Within r²SCAN, YCo4Ge6 (I-42m, tetragonal) is found to have a distance to the convex hull of 18 meV per atom, a cohesive energy of 4.48 eV/atom, a Fermi-level density of states of 0.40 per eV per atom, a γ_bare of 10.4 mJ/(mol K²) and a density ρ of 7.64 g/cm³.
TiRhPt4 (C2/m, monoclinic) was studied in r²SCAN, where its distance to the convex hull equals 44 meV per atom, its cohesive energy equals 6.07 eV/atom, its Fermi-level density of states equals 0.78 per eV per atom, its γ_bare equals 11.10 mJ/(mol K²), its density ρ equals 17.29 g/cm³ and its spin-orbit-corrected formation energy per atom equals -0.587 eV/atom.
Within r²SCAN, Cr3Ni (Cmmm, orthorhombic) is found to have a distance to the convex hull of 68 meV per atom, a cohesive energy of 3.71 eV/atom, a Fermi-level density of states of 0.68 per eV per atom, a γ_bare of 6.44 mJ/(mol K²) and a density ρ of 7.24 g/cm³.
Within r2SCAN+rVV10, CrTeSe4 (P2/m) is found to have a distance to the convex hull of 13 meV per atom, a cohesive energy of 3.18 eV/atom, a Fermi-level density of states of 0.27 per eV per atom, a γ_bare of 3.78 mJ/(mol K²), a density ρ of 5.73 g/cm³ and a spin-orbit-corrected formation energy per atom of -0.336 eV/atom.
Ag6AuSn (P-6m2, hexagonal) was studied in r²SCAN, where its distance to the convex hull equals 20 meV per atom, its cohesive energy equals 3.00 eV/atom, its Fermi-level density of states equals 0.25 per eV per atom, its γ_bare equals 4.72 mJ/(mol K²), its density ρ equals 11.09 g/cm³ and its spin-orbit-corrected formation energy per atom equals -0.012 eV/atom.
Within r²SCAN, Ba2Mg3Pt2 (C2/m, monoclinic) is found to have a distance to the convex hull of 43 meV per atom, a cohesive energy of 3.57 eV/atom, a Fermi-level density of states of 0.45 per eV per atom, a γ_bare of 7.42 mJ/(mol K²), a density ρ of 6.58 g/cm³ and a spin-orbit-corrected formation energy per atom of -0.606 eV/atom.
Within r²SCAN, CeNi9Si4 (I4/mcm, tetragonal) is found to have a distance to the convex hull of 0.0 meV per atom, a cohesive energy of 5.19 eV/atom, a Fermi-level density of states of 0.79 per eV per atom, a γ_bare of 26.0 mJ/(mol K²) and a density ρ of 7.60 g/cm³. Measurements on it find a Sommerfeld coefficient of 155 mJ/(mol K²) (at a low temperature, from the specific heat).
NbPd6Au5 (Cmmm) was studied in r²SCAN, where its distance to the convex hull equals 0.0 meV per atom, its cohesive energy equals 4.25 eV/atom, its Fermi-level density of states equals 0.31 per eV per atom, its γ_bare equals 8.9 mJ/(mol K²), its density ρ equals 14.76 g/cm³ and its spin-orbit-corrected formation energy per atom equals -0.249 eV/atom.
LaYRu2Zn (Imm2, orthorhombic) was studied in r²SCAN, where its distance to the convex hull equals 66 meV per atom, its cohesive energy equals 4.73 eV/atom, its Fermi-level density of states equals 0.53 per eV per atom, its γ_bare equals 6.25 mJ/(mol K²) and its density ρ equals 7.97 g/cm³.
Cu5As (Cmmm) was studied in r²SCAN, where its distance to the convex hull equals 34 meV per atom, its cohesive energy equals 3.69 eV/atom, its Fermi-level density of states equals 0.30 per eV per atom, its γ_bare equals 4.32 mJ/(mol K²) and its density ρ equals 8.85 g/cm³.
Within r2SCAN+U, CuNiPuO6 (P42nm, tetragonal) is found to have a distance to the convex hull of 150 meV per atom, a Fermi-level density of states of 0.09 per eV per atom, a γ_bare of 1.98 mJ/(mol K²), a density ρ of 7.70 g/cm³ and a Fermi-level density of states g(E_F) in the presence of SOC of 0.08 per eV per atom.
Mg8Ag6Zn (R-3, rhombohedral) was studied in r²SCAN, where its distance to the convex hull equals 97 meV per atom, its cohesive energy equals 2.25 eV/atom, its Fermi-level density of states equals 0.43 per eV per atom, its γ_bare equals 15.3 mJ/(mol K²) and its density ρ equals 4.94 g/cm³.